{"formula": "AuS2O6F2", "sg": "P-1", "xc": "r2SCAN+rVV10", "distance to the next valence band of its spin [eV]": 0.78}
{"formula": "NZP-type BaZr4(PO4)6", "case": "at 300 K", "xc": "DFT (r2SCAN)", "cubic forces at classical thermal displacements percent of harmonic": 13}
{"formula": "Rb3AgSi4", "sg": "Pmmn", "xc": "DFT (r2SCAN)", "volume [Å³ per atom]": 32.2}
{"formula": "RbMgInCl6", "sg": "P312", "case": "on the lattice of RbMgBiCl6", "xc": "DFT (PBEsol)", "remark": "without LO-TO splitting", "top optical phonon [cm⁻¹]": 274}
{"formula": "Na3Sr3GaAs4", "sg": "P63mc", "xc": "r2SCAN+rVV10", "bulk modulus [GPa]": 38}
{"formula": "InGeF7", "sg": "P21", "case": "at 600 K", "xc": "DFT (r2SCAN)", "frequency below which heat is carried in 100 nm grains (50%) [cm-1]": 66, "frequency below which heat is carried in 100 nm grains (90%) [cm-1]": 528}
{"formula": "Ba7Y3S2", "sg": "Cmmm", "xc": "hybrid DFT (HSE06)", "calculated band gap [eV]": 0.00}
{"formula": "Li2RhIn", "sg": "F-43m", "xc": "HISS", "density of states within about 0.2 eV of the Fermi level [states/eV per atom]": 0.287, "mean Fermi velocity [10⁵ m/s]": 9.414}
{"formula": "Ag6NbF12", "sg": "R-3", "xc": "DFT (r2SCAN)", "mean Bader basin volume (Ag) [Å³]": 19.9, "mean Bader basin volume (Nb) [Å³]": 8.6, "mean Bader basin volume (F) [Å³]": 14.4}
{"formula": "Sc3VO6", "sg": "R-3", "xc": "a test of r2SCAN+U's magnetic order (no splitting calculated)", "remark": "not an altermagnet", "mean altermagnetic splitting in HSE06 [eV]": 0.000}
{"formula": "non-crystalline Te–O (33.3 at.% Te and 66.7 at.% O)", "case": "sulfur replacing oxygen", "xc": "hybrid DFT (HSE06)", "remark": "this method missed its lab check; a learned potential made the glass; often inside a band", "standard deviation over sites of the vertical level above valence band (charge 0 to +1) [eV]": 0.13}
{"formula": "Ag(111) bonded to ZrO2(−111) (baddeleyite structure)", "xc": "r2SCAN+rVV10 with HSE06 band edges", "electron barrier [eV]": 1.44}
{"formula": "BaCrO4", "sg": "Pnma", "xc": "DFT (r2SCAN)", "shear modulus [GPa]": 13.2, "Young's modulus [GPa]": 36.7, "Poisson ratio": 0.39, "density [g/cm³]": 4.55, "hydrostatic bulk modulus [GPa]": 53.9, "universal anisotropy index": 12, "experiment": "density = 4.5 g/cm³ (hashemite), bulk modulus = 53 GPa (high-pressure X-ray diffraction in methanol-ethanol)"}
{"formula": "Ga2V4S7", "sg": "C2/m", "xc": "DFT (r2SCAN)", "energy of formation [eV per atom]": -1.12}
{"formula": "ZnGa2SiAs4", "sg": "P-42m", "case": "(100) face", "xc": "r2SCAN+rVV10", "surface energy [J/m²]": 1.04}
{"formula": "Cd2HgSe2S", "sg": "Cm", "xc": "DFT (PBEsol)", "shear modulus (Hill average) [GPa]": 15.06, "Young's modulus (Hill average) [GPa]": 41.34, "highest zone-centre vibration of the computed cell [cm⁻¹]": 266.7, "Poisson's ratio (Hill average)": 0.373, "longitudinal speed of sound in a polycrystal [km/s]": 3.442, "transverse speed of sound in a polycrystal [km/s]": 1.550}
{"formula": "K2PO3F", "sg": "Pnma", "xc": "DFT (r2SCAN)", "electronic permittivity": 2.18, "ionic permittivity": 3.97, "refractive index": 1.48, "birefringence": 0.023, "reflectance below the gap": 0.037, "electronic polarisability [Å³ per formula unit]": 7.59}
{"formula": "Pnma Ni2Si(001) on I-42m Cu2ZnSiTe4(001)", "xc": "r2SCAN+rVV10 with HSE06 band edges", "remark": "this method failed a lab check: a barrier's change between two metals on one substrate", "electron barrier [eV]": 0.46, "hole barrier [eV]": 0.42}
{"formula": "Sr3Cu2Zn2As4", "sg": "P-3m1", "case": "+1.2% biaxial strain in the (0001) plane", "xc": "hybrid DFT (HSE06)", "remark": "doubtful", "calculated band gap [eV]": 0.45}
{"formula": "HfNbN", "sg": "Pmn21", "xc": "DFT (r2SCAN)", "resistivity at 300 K [μΩ cm]": 34.7}
{"formula": "KUAu2Sb2", "sg": "P-3m1", "xc": "r2SCAN+rVV10", "volume [Å³ per atom]": 28.1}
{"formula": "HfZrO4", "sg": "Pc", "case": "La on Zr's site next to Ta on Hf's site, an ordered alloy", "xc": "hybrid DFT (HSE06)", "remark": "the host may rearrange around La_Zr–Ta_Hf(+2); shallow levels aren't counted", "highest stable charge [e]": 2}
{"formula": "NiRhF6", "sg": "Fm-3m", "xc": "r2SCAN+U", "energy of formation [eV per atom]": -1.88}
{"formula": "Rb2Mn(SeO4)2·6H2O", "sg": "P21/c", "xc": "r2SCAN+U", "electron density of states mass [m_e]": 0.40, "effective density of conduction states at 300 K [per cm³]": 6.4e+18, "distance to the next conduction band of its spin [eV]": 0.58, "distance to the conduction bottom of the other spin [eV]": 0.06, "hole density of states mass [m_e]": 11, "effective density of valence states at 300 K [per cm³]": 8.7e+20}
{"formula": "CaNb2O6", "sg": "C2/m", "xc": "DFT (r2SCAN)", "net moment [μB per atom]": 0.00}
{"formula": "CeAl4C4", "sg": "I4/m", "xc": "DFT (r2SCAN)", "r2SCAN gap without the coupling [eV]": 0.59}
{"formula": "LaRhSbO", "sg": "P4/nmm", "xc": "DFT (r2SCAN)", "elastic constant (C11) [GPa]": 159, "elastic constant (C12) [GPa]": 65.6, "elastic constant (C13) [GPa]": 67.6, "elastic constant (C33) [GPa]": 91.2, "elastic constant (C44) [GPa]": 46.9, "elastic constant (C66) [GPa]": 48.7}
{"formula": "AgAl3As2Te2", "sg": "P-4m2", "case": "(001) face", "xc": "DFT (r2SCAN)", "surface energy [J/m²]": 0.35}
{"formula": "2H-WS2", "case": "at 300 K", "xc": "r2SCAN+rVV10", "median speed (heat carriers along the best direction) [km/s]": 2.5, "median lifetime (heat carriers along the best direction) [ps]": 64}
{"formula": "orthorhombic SmAlO3", "case": "at 300 K", "xc": "DFT (r2SCAN)", "cubic forces at classical thermal displacements percent of harmonic": 12, "four phonon percent of heat carrying phonons scattering": 6, "tunnelling percent of conductivity": 8}
{"formula": "La3CuSiS7", "sg": "P63", "case": "start: r²SCAN, carriers: both", "xc": "G₀W₀@r2SCAN, with spin-orbit coupling where it matters, averaged at 300 K, over all directions", "mean electron mass by G0W0 [mₑ]": 0.54, "mean hole mass by G0W0 [mₑ]": 2.96}
{"formula": "fergusonite YNbO4", "case": "holes", "xc": "r2SCAN+SOC", "Seebeck coefficient at 300 K (doping 1e+18 per cm³) [μV/K]": 622, "Seebeck coefficient at 300 K (doping 1e+19 per cm³) [μV/K]": 424, "Seebeck coefficient at 300 K (doping 1e+20 per cm³) [μV/K]": 235, "Seebeck coefficient at 300 K (doping 1e+21 per cm³) [μV/K]": 99}